First-principles data

When Al2AgRbBr8 (space group P-3, trigonal) is calculated with DFT-HSE06, the theoretical band gap is 4.45 eV.

We ran DFT-r2SCAN on LiNbO3-type TiZnO3 (space group R3c, rhombohedral) (uniaxially strained by +0.8% along [1-100]) and found that its theoretical band gap is 3.26 eV. In experiments on unstrained TiZnO3 (R-3), the band gap is 3.1 eV.

We ran PBEsol+DMFT on VFe3 (space group Pm-3m) (+1% uniaxial strain along [111]) and found that its theoretical band gap is 0.00 eV.

When GaNi3 (space group Pm-3m, cubic) is calculated with DFT-r2SCAN, the theoretical band gap is 0.00 eV. In experiments on GaNi3 (Pm-3m), the band gap is 0 eV (Cu3Au type, a metal, no gap).

We ran DFT-HSE06 on AmFr2Br4 (space group I4/mmm, tetragonal) and found that its theoretical band gap is 1.85 eV.

We ran GW (G0W0 from HSE06) on AuAlS2 (space group P42/m) and found that its theoretical band gap is 4.54 eV.

We ran DFT (LDA) on ZnHg3Se2Te2 (space group Amm2, orthorhombic) and found that its theoretical band gap is 0.00 eV.

When NpPbK2S4 (space group P2/m, monoclinic) is calculated with DFT-HSE06, the theoretical band gap is 1.80 eV.

We ran r2SCAN-L on Ta3N5 (space group Cmcm, orthorhombic) and found that its theoretical band gap is 1.43 eV.

When Cu2SrSnSe4 (space group I-42m) (at 2 GPa) is calculated with DFT-PBEsol, the theoretical band gap is 0.00 eV.

We ran DFT-PBEsol on Al2ZnAg2Cu2Mn (space group P4mm, tetragonal) (superlattice period 1 + 1) and found that its theoretical band gap is 0.00 eV.

When a (001) film of Ba4InO (about 9 Å thick (on the ordered crystal's own axes)) is calculated with HSEsol, the theoretical band gap is 0.00 eV.

We ran DFT-HSE06 on TlKS (space group P21/m, monoclinic) and found that its theoretical band gap is 2.19 eV.

When Pd6NiBi (space group P4/mmm) (+2% uniaxial strain along [001]) is calculated with DFT-HSE06, the theoretical band gap is 0.00 eV.

We ran r2SCAN+U on EuFe2Se4O12 (space group P2/m, monoclinic) and found that its theoretical band gap is 0.00 eV.

When LaO2 (space group I4/mmm, tetragonal) (keeping the LaN2 lattice) is calculated with OFR2, the theoretical band gap is 0.00 eV.

When the (010) surface of KTlCdSnTe4 (space group I222) (12.6 Å film) is calculated with DFT-HSE06, the theoretical band gap is 2.04 eV.

We ran DD-r2SCANH with spin-orbit coupling on orthorhombic I (space group Cmce, orthorhombic) (at the r2SCAN+rVV10 geometry) and found that its theoretical band gap is 1.38 eV. When it is measured, the band gap is 1.3 eV.

When Al2GaInAs2Sb2 (space group P2, monoclinic) is calculated with DFT-HSE06, the theoretical band gap is 0.88 eV.

When Ga2SeS (space group P-6m2) is calculated with G0W0 with spin-orbit coupling, the theoretical band gap is 2.43 eV.

When Zn3CdS4 (space group P-4m2, tetragonal) is calculated with DFT-HSE06, the theoretical band gap is 2.83 eV. Measurements on Cd0.25Zn0.75S (alloy, P63mc) find a band gap of 3.2 eV (film, optical absorption).

We ran r2SCAN+rVV10 on CdSb4Se7 (space group P-3m1, trigonal) and found that its theoretical band gap is 0.24 eV.

When U3NaRb3Se8 (space group C2/m, monoclinic) is calculated with DFT-HSE06, the theoretical band gap is 2.23 eV.

We ran DFT-HSE06 on the HgCdSSe (11-20) surface (space group P3m1, trigonal) (t_film = 8.5 Å) and found that its theoretical band gap is 2.07 eV.